Within PET-OMat-S (machine-learned potential), ordered Bi2S0.5Se0.5Te2 (space group R3m, No. 160) (remark: doubtful: it includes the strain energy of another functional's geometry) is found to have a heat of formation of -0.3 eV atom⁻¹.
GaS2BrO8 (space group C2/m, No. 12) was studied in r2SCAN meta-GGA, where its ΔE(VB1–VB2) equals 0.36 eV.
Within r²SCAN + SOC, electrons in Zn3O(SO4)2 (space group P21/m) is found to have a maximum PF/τ at 300 K of 2.8 ×10¹⁰ W/(m K² s), a maximum PF/τ at 600 K of 7.8 ×10¹⁰ W/(m K² s) and a maximum PF/τ at 900 K of 14 ×10¹⁰ W/(m K² s).
Within r²SCAN+U, RuFe2Ba3O9 (space group P-3m1, No. 164) is found to have a volume per atom of 13 Å³/atom.
When CuGaSe2 (chalcopyrite) is measured, the band gap is 1.7 eV (approximate). Within HSE06 hybrid DFT, CuAu-type copper gallium diselenide is found to have a computed energy gap of 1.0 eV.
Within r2SCAN meta-GGA, AuAg (space group C2/m) is found to have a volume per atom of 17 Å³/atom.
C10H8BrS8 (space group C2/c) was studied in r²SCAN+rVV10, where its D(EF) equals 0.065 per eV per atom.
AuRuLa2 (space group P4/mmm, No. 123) was studied in r2SCAN meta-GGA, where its plasma frequency equals 4.43 eV, its RMS Fermi velocity equals 4.89 ×10⁵ m/s, its interconnect figure of merit ρλ equals 13.4 ×10⁻¹⁶ Ω m², its minimum unscreened plasma frequency equals 4.27 eV, its maximum plasma frequency equals 4.50 eV and its electrical resistivity times electron mean free path (ρ·λ) for transport along the best axis equals 12.5 ×10⁻¹⁶ Ω m².
Within r²SCAN+rVV10, amorphous Zr48Al32Hf20 oxide (remark: a learned potential made the glass; this method failed its lab check; its conductivities tend to be low) is found to have an Allen–Feldman (AF) thermal conductivity at T = 300 K of 0.989 W/(m·K) and a coefficient of thermal diffusivity at 300 K of 0.390 mm²/s.
Within r2SCAN meta-GGA, Cr4CuAgSe8 (space group F-43m, No. 216) (at 600 K) is found to have a cubic anharmonic force as a percentage of the harmonic force at classical thermal displacements of 28, a percent of heat-carrying phonon scattering due to four-phonon processes of 14 and a coherence contribution to lattice thermal conductivity in percent of 8.
ordered Ta0.75Nb0.25FeCoGa (space group P-43m, No. 215) (at 2 GPa) was studied in PBEsol+DMFT, where its maximum dynamically screened moment of a d shell in the paramagnetic state equals 0.554 μ_B, its largest instantaneous d-shell magnetic moment equals 1.740 μ_B and its ratio of the quasiparticle effective mass to the band mass equals 1.814.
RhAs2O6 (space group C2/m, No. 12) was studied in r2SCAN meta-GGA, where its total magnetic moment per atom equals 0.0 Bohr magnetons per atom.
GaCu2Sr (space group Pmmn, No. 59) was studied in r2SCAN meta-GGA, where its heat of formation equals -0.3 eV atom⁻¹.
Within r²SCAN + SOC, electrons in AgHgSBr (space group Pmma) is found to have a Seebeck coefficient at 900 K and a carrier concentration of 1e+18 cm⁻³ of -496 μV/K, a Seebeck coefficient at 900 K and a carrier concentration of 1e+19 cm⁻³ of -300 μV/K and a Seebeck coefficient at 900 K and a carrier concentration of 1e+20 cm⁻³ of -126 μV/K.
Within r²SCAN+rVV10, BaCdGeS4 (space group Fdd2) is found to have an electron effective mass of 1.30 m0.
IrNiSbO6 (space group P42nm, No. 102) was studied in r²SCAN+U, where its magnitude of ms(Ni) with SOC equals 1.67 μ_B and its magnitude of ms(Ir) with SOC equals 0.71 μ_B.
Experiment gives Bi2WO6 (Pca21) a formation enthalpy of -1441 kJ/mol, or -1.659 eV/atom (oxide-melt solution calorimetry). Within revTPSS, Bi2WO6 (space group Pca21) is found to have a heat of formation of -1.7 eV atom⁻¹.
Within r²SCAN+D3(BJ)-ATM, TlCsO2 (space group R-3m, No. 166) (-2.25% biaxial strain in the (0001) plane, other dimensions held) is found to have a lowest optical phonon frequency at Γ (imaginary shown as negative) of 56.54 1/cm, a mean electronic dielectric constant ε∞ of 4.995 and a zero-frequency electronic refractive index (directional average) of 2.235.
Within r²SCAN+rVV10, a ZnS(100) [F-43m]/Ca4Sb2O(001) [I4/mmm] stack is found to have an interface separation energy of 0.93 J/m², a shortest interfacial contact distance of 2.54 Å and an interfacial dipole shift of 0.32 eV.
WZn3N4 (space group Pmn21, No. 31) was studied in r2SCAN meta-GGA, where its dω_max/dP equals 3.2 cm-1/GPa, its Gruneisen parameter of the highest phonon mode equals 0.59, its minimum Grüneisen coefficient of vibrational modes with wavenumbers of at least 50 cm-1 equals -0.7 and its bulk modulus equals 162 GPa.
Ba3Rh2HfO9 (space group P-3m1) was studied in r2SCAN meta-GGA, where its modulus of elasticity in shear equals 84.2 GPa, its modulus of elasticity in tension equals 217 GPa, its Poisson's coefficient ν equals 0.29, its calculated density equals 7.80 g/cc, its bulk modulus −V(∂P/∂V) equals 173 GPa and its Ranganathan–Ostoja-Starzewski anisotropy index equals 0.06.
Within r2SCAN meta-GGA, TaCa2Na3O6 (space group Fddd, No. 70) (at 600 K) is found to have a heat-carrier mean free path (median) of 20 nm, a κ-weighted median phonon speed of 3.4 km s⁻¹ and a κ-weighted median phonon relaxation time of 5.0 ps.
Within r²SCAN+rVV10, amorphous Al–Y–Sc–O–N (31.5 at.% Al, 10.3 at.% Y, 3.1 at.% Sc, 30.3 at.% O and 24.8 at.% N) (remark: a learned potential made the glass) is found to have a mass density (ρ) of 3.720 g/cc, a modulus of elasticity in tension of 165 GPa, a mean number of nearest neighbours around a cation of 4.68, a bond length (mean) of 2.017 Å and an energy of formation from the elements of -2.49 eV atom⁻¹.
amorphous Zn60Ga20W20 oxide was studied in r²SCAN+rVV10 (remark: a learned potential made the glass; this method failed its lab check; its conductivities tend to be low), where its thermal conductivity (Allen-Feldman, 600 K) equals 0.751 W/(m·K).